Simulation summary

TM predicts that Ni4TeS3 (Pm) (-0.75% uniaxial strain along [100]) has a computed electronic band gap of 0.00 eV.

HSE06 gives RuNa5O5 (C2/m, no. 12) a computed electronic band gap of 1.51 eV.

r2SCAN+rVV10 gives La2PdS5 (Pmc21) a computed electronic band gap of 0.87 eV.

HSE06 predicts that Co3TeO6 (C2/c) has a computed electronic band gap of 2.78 eV.

r2SCAN+rVV10 predicts that Cs4CeNp3Se8 (R-3m) has a computed electronic band gap of 0.73 eV.

HSE06 predicts that Ba3Bi(BO3)3 (R-3) has a computed electronic band gap of 4.63 eV.

HSE06 gives Ti2Mg (I4/mmm) a computed electronic band gap of 0.00 eV.

HSE06 predicts that Ag2BaBr8 (I422, no. 97) (remark: doubtful: the run may have ended in a false, metastable or unconverged electronic or spin state) has a computed electronic band gap of 0.17 eV.

HSE06 gives a chemically disordered alloy of GaSbAs (As fraction 0.511) (F-43m, no. 216) a computed electronic band gap of 0.89 eV.

M11 predicts that cubic MgO2 (-3% equibiaxial strain in (001), other strain components zero) has a computed electronic band gap of 12.40 eV. In experiments on MgO2 (Pa-3), the optical gap is 4.41 eV (nanostructure, UV-Vis absorption).

LDA gives Zn2NiCoZr2Sc2 (I4mm, no. 107) (pressurized to 8 GPa) a computed electronic band gap of 0.00 eV.

r²SCAN predicts that Mg8V5O16 (P1) has a computed electronic band gap of 0.24 eV.

DD-r2SCANH with spin-orbit coupling predicts that BeZn2O3 (Cmc21, no. 36) has a computed electronic band gap of 5.25 eV.

HSE06 predicts that PbAlO3 (P-31m, no. 162) (at the lattice parameters of AlGeO3) has a computed electronic band gap of 2.39 eV.

HSE06 gives TiCrCa2O6 (P21/c, no. 14) a computed electronic band gap of 2.10 eV.

r2SCAN+rVV10 predicts that C15H9BrCl2O (P-1, no. 2) has a computed electronic band gap of 2.22 eV.